Simulation summary

BiNbNiSe3 (P21/m) by r2SCAN => principal EFG component Vzz at the Bi site -46.5 ×10²¹ V/m², asymmetry parameter η of the Bi EFG tensor 0.83, unsigned quadrupole coupling constant (QCC) of Bi 475 MHz, highest zero-field quadrupole resonance frequency of the Bi nuclei 74.6 MHz, principal EFG component Vzz at the Ni site 2.23 ×10²¹ V/m², asymmetry parameter η of the Ni EFG tensor 0.79
YSn (Pnma, #62) by r2SCAN => Drude plasma frequency 3.42 eV, root mean square (RMS) electron velocity on the Fermi surface 5.32 ×10⁵ m/s, product of resistivity and mean free path 22.7 ×10⁻¹⁶ Ω m², minimum plasma frequency 1.97 eV, max. plasma freq. 5.06 eV, resistivity scaling figure of merit ρλ for the best axis 10.3 ×10⁻¹⁶ Ω m²
ordered W0.5Mo0.5S2 (Pmma, #51) by HSE06+D3 => E_form -0.9 eV atom⁻¹
γ-GeSe (P63mc, #186) by HSE06 => computed min. direct gap 0.41 eV, computed band gap with SOC 0.20 eV, computed direct band gap with SOC 0.39 eV [measured: GeSe (P63mc): optical gap = 0.5 eV (nanostructure, doped, 295 K, synchrotron FTIR absorbance); GeSe (orthorhombic layered, Pnma): smallest direct gap = 1.21 eV (300 K, photoreflectance)]
Nb8Al (I4/mmm, #139), in the Nb8In lattice by r2SCAN+SOC => DOS near EF (about ±0.2 eV) 1.081 states/eV per atom
non-crystalline SiO2-Y2O3-Ta2O5 (21 mol% Y2O3 and 6.4 mol% Ta2O5, balance SiO2) by a learned potential => mass per unit volume 3.811 g/cc, atomic number density ρ0 70.690 atoms/nm³, mean cation coordination number 4.990
Ba6P3O (Cmc21, #36) by r2SCAN+rVV10 => shear modulus 10 GPa, Young's modulus 28 GPa
AgInTeSe (R3m, #160) by r2SCAN+rVV10 => density of states at the Fermi energy including spin-orbit interaction 0.17 per eV per atom
Pd2Ni2AgIn5 (P3m1, #156), Vac_In^{0} (site 4 of 5), supercell of 30 atoms by BEEF-vdW => DOS near EF (about ±0.4 eV) 0.481 states/eV per atom
W5Mn3 (I4/mmm, #139) by HSE06 => computed Eg 0.0 eV
LiNiPdO4 (Imma, #74) by r2SCAN+U shifted to the HSE06 gap => n∞ 2.50, ε∞ 6.25, 589 nm refractive index 2.72, long-wavelength refractive-index anisotropy 0.226, birefringence at 589 nm 0.233, lowest photon energy with direct absorption coefficient α_dir ≥ 1 μm⁻¹ 2.45 eV
HfS2 on PtS2 by r2SCAN+rVV10 => binding energy between the layers 14.4 meV Å⁻², interlayer distance 3.30 Å, interface dipole energy 0.0143 eV
Ni6IrZn3 (P21/m), 193Ir Mössbauer spectrum by r2SCAN => Ir IS vs. Ir metal 0.88 mm/s
BaSn2S3 (P21/m, #11) by r2SCAN+rVV10 => Ba-projected mean phonon frequency 84 cm^-1, Sn-projected mean phonon frequency 101 cm^-1, S-projected mean phonon frequency 201 cm^-1
ZnO (P3m1, #156), electron carriers by HSE06 + SOC => peak thermoelectric power factor per relaxation time at room temperature 2.0 ×10¹⁰ W/(m K² s), peak thermoelectric power factor per relaxation time at 600 K 5.6 ×10¹⁰ W/(m K² s), peak thermoelectric power factor per relaxation time at 900 K 10 ×10¹⁰ W/(m K² s)
SrBiO2Cl (Cmcm, #63), at 300 kelvin by r2SCAN => median group velocity of heat-carrying phonons along the direction of lowest thermal conductivity 1.5 km s⁻¹, median relaxation time τ of the heat carriers in the most thermally resistive direction 13 ps
YMnRuC2 (I-4m2, #119) by HSE12 => DOS near EF (about ±0.4 eV) 0.291 states/eV per atom, spin polarisation near the Fermi level 6.49 %, maximum local spin moment 2.861 μ_B
Mg6CrN5 (P63/mcm, #193) by r2SCAN (remark: elastically unstable) => theoretical density 3.00 g/cc
Rb3Mn2SnCl9 (P-3m1) by r2SCAN+U+rVV10 => energy above the ground-state hull 29 meV atom⁻¹, theoretical density 3.19 g/cc, SOC-corrected formation energy -1.799 eV atom⁻¹
Zr2Pd2In (P4/mbm) by r2SCAN => bulk modulus K 139 GPa
MgMoO4 (P2/c, #13) by r2SCAN => single-crystal elastic constant C44 32.2 GPa, single-crystal elastic constant C55 32.0 GPa, single-crystal elastic constant C66 69.9 GPa, single-crystal elastic constant C15 -1.3 GPa, single-crystal elastic constant C25 -1.5 GPa, single-crystal elastic constant C35 19.9 GPa
GeN4H10F6 (P21/c, #14) by r2SCAN+rVV10 => single-crystal elastic constant C11 54.8 GPa, single-crystal elastic constant C12 19.9 GPa, single-crystal elastic constant C13 27.2 GPa, single-crystal elastic constant C22 38.3 GPa, single-crystal elastic constant C23 17.8 GPa, single-crystal elastic constant C33 51.5 GPa
Zr2GaN (R-3m) by r2SCAN => bulk modulus K 152 GPa
Mg3Rh4Bi (R-3m, #166) by r2SCAN => E_form -0.5 eV atom⁻¹
alpha-ZrNI (Pmmn) by r2SCAN+rVV10 and r2SCAN => Fröhlich α (electrons) 1.19, electron polaron binding energy 67 meV, polaron mass for electrons 0.71 m_e, Fröhlich coupling constant α for holes 1.12, hole-polaron binding energy Eb 67 meV, hole polaron effective mass 0.56 m_e
Lu2(CN2)3 (R-3c, #167) by r2SCAN => √⟨u_c²⟩ of Lu at 298 K 0.072 Å, rms thermal displacement of Lu atoms normal to the c axis at 298 K 0.092 Å, √⟨u_c²⟩ of C at 298 K 0.080 Å, rms thermal displacement of C atoms normal to the c axis at 298 K 0.108 Å, √⟨u_c²⟩ of N at 298 K 0.085 Å, rms thermal displacement of N atoms normal to the c axis at 298 K 0.127 Å
La2CoNiSe6 (R-3, #148) by rSCAN => E_form -1.2 eV atom⁻¹
YBi2ScO6 (R3, #146) by r2SCAN => Fröhlich α (electrons) 2.18, electron polaron binding energy 134 meV, polaron mass for electrons 1.2 m_e, Fröhlich coupling constant α for holes 5.20, hole-polaron binding energy Eb 335 meV, average longitudinal optical (LO) phonon energy 60 meV
C6H18Cl4P2W (P21/c, #14) by r2SCAN+rVV10 => E_form -0.4 eV atom⁻¹
NiAgGaAl (F-43m, #216), in the NiCuGaAl lattice by r2SCAN+rVV10 => computed Eg 0.0 eV
NaLi2BeF6 (C2/c, #15) by r2SCAN => unsigned quadrupole coupling constant (QCC) of Li 0.102 MHz, highest zero-field quadrupole resonance frequency of the Li nuclei 0.055 MHz, principal EFG component Vzz at the Be site -0.12 ×10²¹ V/m², asymmetry parameter η of the Be EFG tensor 0.41, unsigned quadrupole coupling constant (QCC) of Be 0.153 MHz, highest zero-field quadrupole resonance frequency of the Be nuclei 0.079 MHz
KPt(PO4)2 (P-3, #147) by r2SCAN => density of states at the Fermi level 0.25 per eV per atom